Compound & Symmetry & System & Theory & Remark & Result & measured \\
\hline
Na$_{3}$CrF$_{6}$ (sodium hexafluorochromate(III)) & P2$_{1}$/c & - & r2SCAN+U & - & C$_{44}$ 29.0 GPa; C$_{55}$ 22.3 GPa; C$_{66}$ 33.0 GPa; C$_{15}$ -1.5 GPa; C$_{25}$ -4.2 GPa; C$_{35}$ 8.1 GPa & - \\
Na$_{4}$Cd$_{3}$(CO$_{3}$)$_{4}$(OH)$_{2}$ & P2$_{1}$/c & - & r2SCAN+rVV10 & - & electron m* at 3° relative to the a–b plane normal 0.54 m_e; m$_{e}$* along b 0.64 m_e; electron m* at 3° relative to the a axis 0.94 m_e & - \\
RbGaGe4Se10 & I-4 & - & derived from HSE06, and from the study of doping limits (r2SCAN+rVV10, against HSE06's band edges) & - & separation of the n-type and p-type Fermi-level pinning energies 0.91 eV & - \\
Sc$_{2}$AsTe & P6$_{3}$/mmc & - & PBEsol + spin-orbit coupling & - & a-axis plasma energy 4.0 eV; plasma energy along the c axis 1.2 eV & - \\
V$_{3}$WO$_{20}$P$_{4}$ & P2 & - & r2SCAN+U+rVV10 & - & first-neighbor distance r(P–O) 1.50 Å; first-neighbor distance r(V–O) 1.58 Å; first-neighbor distance r(W–O) 1.72 Å & - \\
zinc blende cadmium sulfide & F-43m & - & DFT-HSE06 & - & mean atomic volume 25.5 Å3/atom & volume 24.81 Å³/atom (diffraction) \\
Mn$_{3}$Fe$_{3}$P$_{4}$O$_{16}$ & P2$_{1}$ & - & DFT-r2SCAN & the magnetic order is undecided & maximum atomic magnetic moment μ$_{max}$ 4.10 μ_B; saturation magnetisation μ_0M_s 0.04 T; energy advantage of parallel spin alignment over the best alternative arrangement -14 meV per magnetic atom & - \\
NiIrCl6 & P-31c & - & r2SCAN+U+rVV10 & - & unsigned quadrupole coupling constant (QCC) of Cl 34.2 MHz; highest-frequency Cl NQR line 18.8 MHz & - \\
TiN(111)//GaN(10-10) interface, S on N site & - & 3.03·10¹⁴ at./cm² & DFT-r2SCAN & a lone dopant may differ; an idealized interface; this method failed its lab check on Si and Ge & n-type SBH 0.05 eV; p-type Schottky barrier height 2.30 eV & - \\
Cu$_{2}$BaP$_{2}$S$_{6}$ & P-1 & - & DFT-r2SCAN & - & elastic shear modulus 16.8 GPa; Young's modulus 43.8 GPa; Poisson ratio 0.31; ρ 3.35 g cm⁻³; bulk modulus of elasticity 36.1 GPa; universal elastic anisotropy index 1.7 & - \\
NiLuGe$_{2}$ & Immm & - & DFT-r2SCAN & - & interband ε$_{2}$ at 3 eV 15; interband ε$_{2}$ at 5 eV 11 & - \\
Al$_{4}$Ni$_{3}$Co & P4/mmm & - & DFT-r2SCAN & - & Co 3d electron count per atom (filled states) 8.1; E$_{F}$-referenced center of mass of the occupied Co 3d partial DOS -1.92 eV; Ni 3d electron count per atom (filled states) 9.0; E$_{F}$-referenced center of mass of the occupied Ni 3d partial DOS -2.41 eV; Al 3p electron count per atom (filled states) 2.4; E$_{F}$-referenced center of mass of the occupied Al 3p partial DOS -4.51 eV & - \\
Ta$_{2}$RaK$_{2}$O$_{7}$ & I4/mmm & - & r2SCAN + spin-orbit coupling & - & SOC-induced valence-band spin splitting 0.00 meV; spin-splitting parameter α of the valence band 0.00 eV Å; spin-splitting energy ΔE (CB) 0.00 meV; SOC-induced spin-splitting parameter α (conduction band) 0.00 eV Å & - \\
tetragonal bismuth oxychloride & - & - & DFT (LDA) & - & computed lowest direct band-gap energy E$_{dir}$ 2.850 eV & smallest direct gap 3.5 eV (298 K, optical absorption) \\
Tb$_6$IrBr$_{10}$ & No. 2 & - & r2SCAN+rVV10 & - & first-neighbor distance r(Tb–Ir) 2.63 Å; first-neighbor distance r(Tb–Br) 2.80 Å & - \\
SnGeSi & P-3m1 & - & DFT-HSE06 & - & E$_{f}$ 0.11 eV atom⁻¹ & - \\
FePd2Au & P4/mmm & (110) surface, 5.9 Å film & DFT-r2SCAN & - & computed electronic band gap 0.00 eV & - \\
InMnLa$_{3}$S$_{7}$ & P6$_{3}$ & - & DFT-HSE06 & - & computed electronic band gap 3.08 eV & - \\
Ba$_{4}$GeP$_{4}$ & P-43n & - & r2SCAN+rVV10 & - & single-axis rms displacement u$_{rms}$ (Ba, 298 K) 0.109 Å; single-axis rms displacement u$_{rms}$ (Ge, 298 K) 0.091 Å; single-axis rms displacement u$_{rms}$ (P, 298 K) 0.108 Å & - \\
ordered GaP$_{0.6}$Sb$_{0.4}$ & R3m & ε$_{biax}$ = +3% in the (11-20) plane & DFT-r2SCAN & - & strain perpendicular to the (11-20) plane -1.447 % & - \\
film of HoMg(100) (Pm-3m) on molybdenum disulfide (0001) (P6$_{3}$/mmc) & - & - & r2SCAN+rVV10 & this method failed a lab check: work of separation & ideal work of separation (W$_{sep}$) 1.82 J m-2 & - \\
ordered Mg$_{0.5}$Zn$_{0.5}$Se$_{0.5}$S$_{0.5}$ & P3m1 & electrons & HSE06 + spin-orbit coupling & - & absolute Seebeck coefficient S(T = 300 K) at doping level N = 1e+18 cm⁻³ -292 μV K⁻¹; absolute Seebeck coefficient S(T = 300 K) at doping level N = 1e+19 cm⁻³ -120 μV K⁻¹; absolute Seebeck coefficient S(T = 300 K) at doping level N = 1e+20 cm⁻³ -31 μV K⁻¹ & - \\
TlMg$_{2}$Li & Fm-3m & electrons & r2SCAN + spin-orbit coupling & The undoped crystal's own electrons and holes change the coefficient by 10 μV/K or more up to 10²¹ per cm³ at 300 K, up to 10²¹ at 600 K and up to 10²¹ at 900 K, and the second set's often at heavier doping and lower temperature too. Those values hang on the overlap, and on giving electrons and holes the same relaxation time. r2SCAN can close a real gap. HSE06 gives these bands no gap & peak thermoelectric power factor per relaxation time at room temperature 2.2 ×10¹⁰ W/(m K² s); peak thermoelectric power factor per relaxation time at 600 K 7.5 ×10¹⁰ W/(m K² s); peak thermoelectric power factor per relaxation time at 900 K 15 ×10¹⁰ W/(m K² s) & - \\
Ca2TaPt4Ga3 & P-4m2 & - & DFT-r2SCAN & - & Bader volume averaged over Ca sites 13.4 Å3; Bader volume averaged over Ta sites 16.1 Å3; Bader volume averaged over Pt sites 25.3 Å3; Bader volume averaged over Ga sites 14.9 Å3 & - \\
BaLa2ZnO5 & I4/mcm & - & DFT-r2SCAN & - & computed electronic band gap 3.60 eV & optical gap 4.7 eV (roughly, from a Tauc plot for an indirect gap, at an unstated temperature, by diffuse reflectance, on a powder) \\
CoTaGe & F-43m & - & DFT-r2SCAN & signs depend on the cell's orientation & e14 coefficient -0.25 C/m² & - \\
1T-tantalum ditelluride & P-3m1 & - & HSEsol & - & computed electronic band gap 0.00 eV & TaTe2 (C2/m): band gap 0 eV (metallic, no gap) \\
Al$_{6}$Au$_{3}$Y$_{2}$ & P-62m & - & DFT-r2SCAN & - & volume-normalized absorption cross section of a small nanosphere in water (400–700 nm) 14 μm²/μm³; volume-normalized absorption cross section of a small nanosphere in water (700–1350 nm) 6.3 μm²/μm³ & - \\
Ca$_{2}$P$_{2}$S$_{6}$ & P2$_{1}$/c & holes & r2SCAN + spin-orbit coupling & - & absolute Seebeck coefficient S(T = 600 K) at doping level N = 1e+18 cm⁻³ 764 μV K⁻¹; absolute Seebeck coefficient S(T = 600 K) at doping level N = 1e+19 cm⁻³ 565 μV K⁻¹; absolute Seebeck coefficient S(T = 600 K) at doping level N = 1e+20 cm⁻³ 367 μV K⁻¹; absolute Seebeck coefficient S(T = 600 K) at doping level N = 1e+21 cm⁻³ 170 μV K⁻¹ & - \\
Rb$_{2}$S$_{3}$ (rubidium trisulfide) & Cmc2$_{1}$ & - & r2SCAN+rVV10 & - & B/G ratio 1.91; v$_{l}$ 3.24 km/s; transverse elastic wave velocity v$_{t}$ 1.80 km/s; average sound velocity 2.00 km/s; Debye temperature 193 K; lower limit of lattice thermal conductivity 0.40 W/m·K & - \\
vertical zirconium nitride bromide/PtTeS heterostructure of monolayers & - & - & HSE06 with r2SCAN's spin-orbit shift & - & computed energy gap of the bottom layer 1.23 eV; computed energy gap of the top layer 2.58 eV & - \\
K2SnBi & Pbcm & - & r2SCAN+rVV10 & - & first-neighbor distance r(Sn–Bi) 3.04 Å; first-neighbor distance r(K–Bi) 3.56 Å & - \\